Simulation summary

At the r2SCAN level, Ni15Zn4Sb [P4/mmm, no. 123] shows a distance to the convex hull of 23 meV atom⁻¹, a cohesive energy of the solid of 4.02 eV atom⁻¹, a DOS at the Fermi level of 0.59 per eV per atom, an unenhanced Sommerfeld coefficient γ of 27.6 mJ/(mol K²), a crystallographic density Dx of 9.26 g/cc and a formation energy with SOC of -0.104 eV atom⁻¹.

At the r2SCAN level, NdBC [P212121] shows a distance to the convex hull of 0.0 meV atom⁻¹, a DOS at the Fermi level of 0.22 per eV per atom, an unenhanced Sommerfeld coefficient γ of 1.59 mJ/(mol K²) and a crystallographic density Dx of 6.29 g/cc.

According to r2SCAN, SrCuAlGe2 [I-4m2, no. 119] has a distance to the convex hull of 60 meV atom⁻¹, a cohesive energy of the solid of 3.80 eV atom⁻¹, a DOS at the Fermi level of 0.30 per eV per atom, an unenhanced Sommerfeld coefficient γ of 3.55 mJ/(mol K²) and a crystallographic density Dx of 5.47 g/cc.

Experimentally, NiBi (P63/mmc) has a formation enthalpy of -7.41 kJ/mol (at 298 K, by solution calorimetry). At the r2SCAN level, NiBi (nickel bismuthide) [Cmcm, no. 63] shows a distance to the convex hull of 139 meV atom⁻¹, a cohesive energy of the solid of 3.33 eV atom⁻¹, a DOS at the Fermi level of 0.62 per eV per atom, an unenhanced Sommerfeld coefficient γ of 2.92 mJ/(mol K²), a crystallographic density Dx of 11.9 g/cc and a formation energy with SOC of 0.206 eV atom⁻¹.

At the r2SCAN level, GdAl2Si2 [P-3m1, no. 164] shows a distance to the convex hull of 0.0 meV atom⁻¹, a cohesive energy of the solid of 4.52 eV atom⁻¹, a DOS at the Fermi level of 0.35 per eV per atom, an unenhanced Sommerfeld coefficient γ of 4.05 mJ/(mol K²) and a crystallographic density Dx of 4.38 g/cc.

At the r2SCAN level, LaNi2PN [Cmcm, no. 63] shows a distance to the convex hull of 101 meV atom⁻¹, a cohesive energy of the solid of 5.22 eV atom⁻¹, a DOS at the Fermi level of 0.62 per eV per atom, an unenhanced Sommerfeld coefficient γ of 7.35 mJ/(mol K²) and a crystallographic density Dx of 7.29 g/cc.

As measured, Ag2SnSe3 (cubic) has a density of 7.05 g/cm³ (synthesized at 6.5 GPa and 1000 C, X-ray density). According to r²SCAN+rVV10, Ag2SnSe3 [Imm2] has a distance to the convex hull of 34 meV atom⁻¹, a cohesive energy of the solid of 3.24 eV atom⁻¹, a DOS at the Fermi level of 0.03 per eV per atom, an unenhanced Sommerfeld coefficient γ of 0.42 mJ/(mol K²), a crystallographic density Dx of 5.79 g/cc and a formation energy with SOC of -0.248 eV atom⁻¹.

According to r2SCAN, CuZnF6 [P-31c, no. 163] has a distance to the convex hull of 45 meV atom⁻¹, a cohesive energy of the solid of 3.09 eV atom⁻¹, a DOS at the Fermi level of 0.26 per eV per atom, an unenhanced Sommerfeld coefficient γ of 4.88 mJ/(mol K²) and a crystallographic density Dx of 4.53 g/cc.

At the r2SCAN level, Ba2PtSi3 [Pmm2, no. 25] shows a distance to the convex hull of 33 meV atom⁻¹, a cohesive energy of the solid of 4.69 eV atom⁻¹, a DOS at the Fermi level of 0.49 per eV per atom, an unenhanced Sommerfeld coefficient γ of 6.96 mJ/(mol K²), a crystallographic density Dx of 5.98 g/cc and a formation energy with SOC of -0.728 eV atom⁻¹.

According to r2SCAN, ZrCrFe [Amm2, no. 38] has a distance to the convex hull of 122 meV atom⁻¹, a cohesive energy of the solid of 4.59 eV atom⁻¹, a DOS at the Fermi level of 0.85 per eV per atom, an unenhanced Sommerfeld coefficient γ of 6.00 mJ/(mol K²) and a crystallographic density Dx of 7.01 g/cc.

At the r2SCAN level, Ca2Pd4ZnSb3 [P-4m2, no. 115] shows a distance to the convex hull of 50 meV atom⁻¹, a cohesive energy of the solid of 3.73 eV atom⁻¹, a DOS at the Fermi level of 0.41 per eV per atom, an unenhanced Sommerfeld coefficient γ of 9.6 mJ/(mol K²), a crystallographic density Dx of 7.26 g/cc and a formation energy with SOC of -0.758 eV atom⁻¹.

According to r2SCAN, BaPd9Ge2 [I41/amd, no. 141] has a distance to the convex hull of 0.0 meV atom⁻¹, a cohesive energy of the solid of 4.36 eV atom⁻¹, a DOS at the Fermi level of 0.35 per eV per atom, an unenhanced Sommerfeld coefficient γ of 9.8 mJ/(mol K²) and a crystallographic density Dx of 10.06 g/cc.